r2SCAN meta-GGA run on La3Rh4In4 (#71) finished: V/N = 22.5 Å³/atom
r2SCAN meta-GGA run on Sn3Pb3S2Te4 (#6), uniaxial strain ∥ [100]: -0.5% finished: V/N = 31.5 Å³/atom
rev-vdW-DF2 run on PdHF6 (C2/m), +1.5% biaxial strain in the (001) plane finished: V/N = 12.3 Å³/atom
DFT (PBEsol) run on Hf2PdAu (#225) finished: V/N = 18.4 Å³/atom
r²SCAN+rVV10 run on C7H7N5S (C2/c) finished: V/N = 10.1 Å³/atom
r2SCAN meta-GGA run on Ba3YB9O18 (#176) finished: V/N = 12.3 Å³/atom; vs experiment: volume = 12.20 Å³/atom (293 K, diffraction)
HSE06+D3 run on C5FeO5 (#15), P = 2 GPa finished: V/N = 13.8 Å³/atom; vs experiment: C5FeO5 (C2/c) at ambient pressure: volume = 16.01 Å³/atom (diffraction)
DFT (PBEsol) run on WNi6Sn (P4/mmm) finished: V/N = 12.0 Å³/atom
r2SCAN meta-GGA run on Y11Fe4In9 (#65) finished: V/N = 24.2 Å³/atom
r²SCAN+rVV10 run on Ga2SnTe (#122) finished: V/N = 29.6 Å³/atom
PET-OMat-S (machine-learned potential) run on Pd2Au2In3Sn (#25) finished: V/N = 20.5 Å³/atom
r²SCAN+rVV10 run on Y6SnTe2Se3 (#12) finished: V/N = 26.4 Å³/atom
r2SCAN meta-GGA run on Mo4P3 (#62) finished: V/N = 14.4 Å³/atom; vs experiment: volume = 14.33 Å³/atom (diffraction)
DFT (PBEsol) run on BaBiBS4 (#12) finished: V/N = 23.8 Å³/atom; vs experiment: volume = 24.76 Å³/atom (293 K, diffraction)
r²SCAN+U+rVV10 run on PbCu2O3 (#59) finished: V/N = 14.1 Å³/atom
r2SCAN meta-GGA run on Sr4PdCuZn2 (#187) finished: V/N = 33.3 Å³/atom